{"compound": "Cs6PtS2", "space_group": "P-62m, #189", "method": "r²SCAN+rVV10", "ρ_calc [g/cm³]": 5.03, "signed distance to the hull of all other phases (positive above) [meV atom⁻¹]": 9, "cohesive energy E_c [eV/atom]": 2.76}
{"compound": "Li2CuTaO4", "space_group": "C2/c, #15", "method": "r2SCAN meta-GGA", "ρ_calc [g/cm³]": 6.34, "signed distance to the hull of all other phases (positive above) [meV atom⁻¹]": 24, "cohesive energy E_c [eV/atom]": 5.62}
{"compound": "marcasite iron disulfide", "method": "GW (G₀W₀@PBE)", "calculated electronic band gap [eV]": 0.66}
{"compound": "Hg2Ti4N3", "space_group": "P-3m1, #164", "method": "r2SCAN meta-GGA", "shear modulus μ [GPa]": 65.5, "elastic modulus [GPa]": 174}
{"compound": "LiBePO4 (lithium beryllium phosphate)", "space_group": "I-4, #82", "method": "DD-RSH-CAM", "calculated electronic band gap [eV]": 11.50}
{"compound": "Na5Fe4O8", "space_group": "P1, #1", "method": "r²SCAN+rVV10", "V/N [Å³ per atom]": 12.9}
{"compound": "rock-salt LaS", "space_group": "Fm-3m", "system": "-2.4% biaxial strain in the (001) plane", "experiment": "unstrained LaS (NaCl type, Fm-3m): resistivity = 30 μΩ cm", "method": "DFT (PBEsol)", "remark": "doubtful", "intrinsic resistivity at 300 K [μΩ·cm]": 12.8}
{"compound": "SbVC2", "space_group": "R3m", "system": "neutral V-on-Sb antisite, 28-atom cell", "method": "DFT (PBEsol)", "remark": "doubtful: the moment doesn't fit the electron count, so bands are partly filled on this k-mesh", "calculated max. energy gap near E_F [eV]": 0.324, "calculated E_gap (HOMO-LUMO) [eV]": 0.000}
{"compound": "Rb2Ca2SbAs", "space_group": "P4mm, #99", "method": "r²SCAN+rVV10", "ρ_calc [g/cm³]": 3.32, "signed distance to the hull of all other phases (positive above) [meV atom⁻¹]": 9, "cohesive energy E_c [eV/atom]": 3.00}
{"compound": "chalcopyrite silver aluminum sulfide", "system": "start: r²SCAN", "experiment": "band gap = 3.13 eV (chalcopyrite)", "method": "G₀W₀@r²SCAN", "smallest direct quasiparticle gap from G0W0 on top of r2SCAN [eV]": 3.44, "difference between the direct and fundamental band gaps (G0W0 from r2SCAN) [eV]": 0.00}
{"compound": "AlB2-type magnesium diboride", "space_group": "P6/mmm, #191", "system": "uniaxial strain ∥ [0001]: -0.8%", "experiment": "unstrained MgB2 (P6/mmm): volume = 9.68 Å³/atom (diffraction)", "method": "CHGNet 0.3.0 (machine-learned potential)", "V/N [Å³ per atom]": 9.6}
{"compound": "H3C–Si–O–Si–OH dimer under +1.5% strain", "method": "Quantum ESPRESSO (PBE, equivalent core)", "Si 2p core-level shift of the left atom [eV]": 1.25, "Si 2p chemical shift for the right-hand atom [eV]": 1.80}
{"compound": "TaW2", "space_group": "I4/mmm, #139", "method": "DFT (PBE)", "mean density of states in a window of roughly ±0.2 eV centred on E_F [states/eV per atom]": 0.412, "Fermi-surface average of v_F [10⁵ m/s]": 7.644}
{"compound": "CaB2C2", "space_group": "I4/mcm, #140", "method": "DFT (PBEsol)", "mean linear thermal expansion coefficient at 300 K (full QHA, PBEsol) [ppm/K]": 8.1, "proportion of the expansion from γ > 0 modes offset by γ < 0 modes at 300 K in PBEsol [%]": 2, "PBEsol thermal pressure coefficient between 300 and 1000 K [MPa/K]": 2.98}
{"compound": "Cs2Mg4SiSb2", "space_group": "I4/mmm, #139", "method": "r2SCAN meta-GGA", "ρ_calc [g/cm³]": 3.77, "signed distance to the hull of all other phases (positive above) [meV atom⁻¹]": 28, "cohesive energy E_c [eV/atom]": 2.53}
{"compound": "Na2Au", "space_group": "I4/mcm, #140", "method": "DFT (PBEsol)", "intrinsic resistivity at 300 K [μΩ·cm]": 4.3}